## cubic PdSn₂ (Fm3̄m)
PBEsol+DMFT results
γ: 2.796 mJ/(mol K²)
experiment: PdSn2 (I41/acd): Sommerfeld coefficient 5.13 mJ/(mol K²) (at low temperatures, from the heat capacity, on a single crystal)

## monoclinic BaZrGe₂O₇ (C2)
r²SCAN results
CV at 50 K: 36 J/(mol K)
CV at 100 K: 94 J/(mol K)
CV at 200 K: 167 J/(mol K)
CV at 298 K: 207 J/(mol K)
CV at 600 K: 252 J/(mol K)
CV at 1000 K: 265 J/(mol K)

## Ba5RhP (P21/m)
r2SCAN+rVV10 results
formation energy relative to the convex hull: 64 meV per atom
E_coh: 3.43 eV/atom
N(EF): 0.43 per eV per atom
unrenormalised electronic heat capacity coefficient: 7.14 mJ/(mol K²)
volumetric mass density: 4.36 g/cm^3

## Zr3Mn2Ni (P4/mmm)
r²SCAN results
formation energy relative to the convex hull: 109 meV per atom
E_coh: 4.83 eV/atom
N(EF): 0.61 per eV per atom
unrenormalised electronic heat capacity coefficient: 8.58 mJ/(mol K²)
volumetric mass density: 6.80 g/cm^3

## CoZn2Ga (Pmmn)
r²SCAN results
formation energy relative to the convex hull: 112 meV per atom
E_coh: 2.64 eV/atom
N(EF): 0.42 per eV per atom
unrenormalised electronic heat capacity coefficient: 3.92 mJ/(mol K²)
volumetric mass density: 8.42 g/cm^3

## tetragonal Li₇O₂BrCl₂ (I4/mmm)
r2SCAN, harmonic, at constant volume results
harmonic heat capacity CV at 298 K (r2SCAN): 250 J/(mol K)

## SnHfO3 (P21/m)
r²SCAN results
lowest zone-center optical phonon frequency (negative if imaginary): 76.83 cm^-1
isotropically averaged linear thermal expansion coefficient (TEC) at 300 K: 8.164 ppm/K
overall Grueneisen parameter (T = 300 K): 0.988
isobaric heat capacity Cp at T = 300 K: 100.40 J/(mol K)
S(298.15 K): 111.75 J/(mol K)

## La4TiN5 (I4)
r²SCAN results
formation energy relative to the convex hull: 102 meV per atom
E_coh: 5.95 eV/atom
N(EF): 0.22 per eV per atom
unrenormalised electronic heat capacity coefficient: 5.3 mJ/(mol K²)
volumetric mass density: 6.67 g/cm^3

## rhombohedral La₈PTe₄S₃ (R3̄m)
r2SCAN+rVV10 results
formation energy relative to the convex hull: 0.0 meV per atom
E_coh: 5.64 eV/atom
N(EF): 0.35 per eV per atom
unrenormalised electronic heat capacity coefficient: 13.0 mJ/(mol K²)
volumetric mass density: 6.13 g/cm^3
ΔHf (incl. SOC): -2.095 eV/atom

## cubic Al₃TiN₄ (Pm3̄m)
r²SCAN results
formation energy relative to the convex hull: 293 meV per atom
E_coh: 5.74 eV/atom
N(EF): 0.17 per eV per atom
unrenormalised electronic heat capacity coefficient: 3.12 mJ/(mol K²)
volumetric mass density: 4.42 g/cm^3

## CaPtGe2 (Cmcm)
r²SCAN results
formation energy relative to the convex hull: 0.0 meV per atom
E_coh: 4.67 eV/atom
N(EF): 0.30 per eV per atom
unrenormalised electronic heat capacity coefficient: 2.80 mJ/(mol K²)
volumetric mass density: 8.02 g/cm^3
ΔHf (incl. SOC): -0.781 eV/atom

## Ti2NbCN2 (I4/mmm), (001) surface, 12.8 Å film
PBEsol+DMFT results
γ: 5.124 mJ/(mol K²)

## trigonal NiCuSb₂ (P3̄m1)
GGA-PBEsol results
S(298.15 K): 150.24 J/(mol K)

## SrPd2Si2 (I4/mmm)
PBEsol+DMFT results
γ: 6.495 mJ/(mol K²)

## MgPtTeO6 (P42nm)
r²SCAN results
lattice vibrational entropy at 50 K: 5.4 J/(mol K)
lattice vibrational entropy at 100 K: 27.9 J/(mol K)
lattice vibrational entropy at 200 K: 85.5 J/(mol K)
lattice vibrational entropy at 298 K: 141.3 J/(mol K)
lattice vibrational entropy at 600 K: 270.0 J/(mol K)
lattice vibrational entropy at 1000 K: 378.0 J/(mol K)

## rhombohedral CoRh₂Pd (R3m)
r²SCAN results
formation energy relative to the convex hull: 42 meV per atom
E_coh: 4.90 eV/atom
N(EF): 0.96 per eV per atom
unrenormalised electronic heat capacity coefficient: 9.08 mJ/(mol K²)
volumetric mass density: 11.41 g/cm^3